Computed values

According to MS2, L21 InAu2Hf has a near-Fermi-level density of states (DOS, window half-width ≈ 0.2 eV) of 0.306 states/eV per atom.
At the DFT (PBE) level, PdTe2 (P-3m1) (+1.6% biaxial strain in the (0001) plane, other dimensions held) shows a near-Fermi-level density of states (DOS, window half-width ≈ 0.2 eV) of 0.469 states/eV per atom and a Fermi-surface average of vF of 6.717 10⁵ m/s.
Experiment gives NbVMo (alloy, Im-3m) a shear modulus of 61.1 GPa (Hill average of constants from in-situ neutron diffraction) and a Young's modulus of 167.9 GPa (Hill average of constants from in-situ neutron diffraction). At the DFT (PBEsol) level, NbVMo (I4mm) shows a near-Fermi-level density of states (DOS, window half-width ≈ 0.2 eV) of 0.956 states/eV per atom, a Fermi-surface average of vF of 4.565 10⁵ m/s, an arithmetic mean of the Voigt and Reuss shear moduli of 46.53 GPa, an E_VRH of 130.2 GPa, a single-crystal elastic constant C11 of 346.5 GPa and a single-crystal elastic constant C12 of 150.0 GPa.
According to DFT (PBE), Al2Y (Fd-3m, #227) has a near-Fermi-level density of states (DOS, window half-width ≈ 0.2 eV) of 0.588 states/eV per atom.
According to r2SCAN meta-GGA, NiAs-type ScTe (P63/mmc, #194) (-2.4% uniaxial strain parallel to [0001]) has a near-Fermi-level density of states (DOS, window half-width ≈ 0.2 eV) of 0.692 states/eV per atom, a Fermi-surface average of vF of 3.664 10⁵ m/s, a direction-averaged Drude plasma frequency of 3.115 eV, a Drude ħω_p (ab-plane component) of 2.439 eV, a ħω_p,c of 4.147 eV and a direction-averaged resistivity scaling figure of merit (ρ0λ) of 20.05 10⁻¹⁶ Ω m².
At the DFT (PBEsol) level, Pb3Ge5 (P3m1) shows a near-Fermi-level density of states (DOS, window half-width ≈ 0.2 eV) of 0.352 states/eV per atom.
According to DFT-LDA, PtAl3 (Pm-3n, #223) has a near-Fermi-level density of states (DOS, window half-width ≈ 0.2 eV) of 0.318 states/eV per atom.
When unstrained In (I4/mmm) is measured, the plasma energy is 10.9 eV (unrestricted Drude plus two-Lorentz fit). At the DFT (PBEsol) level, bct In ((001) in-plane biaxial strain of +0.5%) shows a near-Fermi-level density of states (DOS, window half-width ≈ 0.2 eV) of 0.451 states/eV per atom, a Fermi-surface average of vF of 15.08 10⁵ m/s, a direction-averaged Drude plasma frequency of 10.68 eV, a Drude ħω_p (ab-plane component) of 10.84 eV, a ħω_p,c of 10.37 eV and a direction-averaged resistivity scaling figure of merit (ρ0λ) of 6.959 10⁻¹⁶ Ω m².
At the r2SCAN meta-GGA level, VTiB2 (P4/mmm, #123) shows a near-Fermi-level density of states (DOS, window half-width ≈ 0.2 eV) of 0.358 states/eV per atom and a Fermi-surface average of vF of 6.380 10⁵ m/s.
At the r2SCAN meta-GGA level, Cu2TaHf (P-6m2, #187) shows a near-Fermi-level density of states (DOS, window half-width ≈ 0.2 eV) of 0.792 states/eV per atom, a Fermi-surface average of vF of 3.050 10⁵ m/s, a direction-averaged Drude plasma frequency of 4.555 eV, a Drude ħω_p (ab-plane component) of 4.677 eV, a ħω_p,c of 4.301 eV and a direction-averaged resistivity scaling figure of merit (ρ0λ) of 9.942 10⁻¹⁶ Ω m².
According to WC, CuAl2 (P-3m1, #164) has a near-Fermi-level density of states (DOS, window half-width ≈ 0.2 eV) of 0.267 states/eV per atom and a Fermi-surface average of vF of 9.453 10⁵ m/s.
According to DFT (PBEsol), B2 ScAg (Pm-3m) (at 2.5 GPa) has a near-Fermi-level density of states (DOS, window half-width ≈ 0.2 eV) of 0.817 states/eV per atom, a Fermi-surface average of vF of 4.523 10⁵ m/s, a direction-averaged Drude plasma frequency of 5.104 eV and a direction-averaged resistivity scaling figure of merit (ρ0λ) of 10.04 10⁻¹⁶ Ω m².